crystal  space group  case  theory  remark  net magnetic moment [μB per atom]  experimental value
low-temperature CrI3  -  -  r2SCAN+U+rVV10  -  0.75  saturation moment per atom 0.75 μB (SQUID magnetometry)
Y4Se3  #65  -  r2SCAN meta-GGA  -  0.00  -
Cs2NiCl5  I4mm  -  optPBE-vdW  -  0.12  -
CeRu2SiC  #63  -  r2SCAN meta-GGA  -  0.00  -
In2UI4Cl2  #12  -  r2SCAN+rVV10  -  0.22  -
SrCa3Ni  #221  -  r2SCAN meta-GGA  -  0.07  -
TiVTe2  #164  -  r2SCAN+rVV10  -  0.00  -
MnIr2Al  Fm-3m  on the lattice of MnCo2Al  DFT (PBEsol)  -  0.97  -
MnNi2Ga  #123  -  r2SCAN meta-GGA  doubtful: it relaxed to a cell whose proportions differ from the given one's by over 8%  1.19  MnNi2Ga (Fm-3m): saturation moment per atom 1.04 μB
Y4CoTe  #62  -  r2SCAN meta-GGA  -  0.00  -
Mn2CoFe3  #164  -  r2SCAN-L  -  1.87  -
TiVS2Te2  #187  fixed TiMoS2Te2 cell  HSE06 hybrid DFT  -  0.17  -
LaRhSe  #198  -  r2SCAN+rVV10  -  0.00  -
Ca2MnIrO6  C2/m  -  r2SCAN+U  -  0.20  -
Gd2GeMoO8  #82  -  r2SCAN meta-GGA  -  0.00  -
ilmenite NaBiO3  -  -  r2SCANh  -  0.00  -
TlZr2AsS2  #166  -  r2SCAN meta-GGA  -  0.00  -
Heusler Rh2MnGe  -  -  vdW-DF-cx  in its own antiferromagnetic order  0.00  saturation moment per atom 1.07 μB (L21, spontaneous magnetisation at 4.2 or 5 K)
GdMnCu4  #65  -  r2SCAN meta-GGA  the magnetic order is undecided  0.00  -
Ni5Sn  #65  -  r2SCAN meta-GGA  -  0.34  -
DyYF6  #150  -  HSE06 hybrid DFT  4f moments left out  0.00  -
NbAl2  #139  -  DFT (PBEsol)  -  0.00  -
K2NpO4(O2)  #12  -  r2SCAN meta-GGA  -  0.11  -
LaY3NiTe4  #160  -  r2SCAN meta-GGA  -  0.00  -
MnRuPt2Ni2  #10  -  r2SCAN meta-GGA  -  0.00  -
TbDy2Ru  #62  -  r2SCAN meta-GGA  4f moments left out  0.00  -
Fe4SnSe3S2  P1  -  r2SCAN+rVV10  -  0.00  -
AgSbSe  P21/c  -  r2SCAN meta-GGA  -  0.00  -
Mn4Co8Ge3P  #139  -  r2SCAN meta-GGA  -  1.31  -
TiCoCu  #107  -  r2SCAN meta-GGA  -  0.24  -
Zr2VIn3  #166  fixed Zr2VAl3 cell  DFT (PBEsol)  -  0.12  -
Pt2S3  R-3m  -  rev-vdW-DF2  -  0.00  -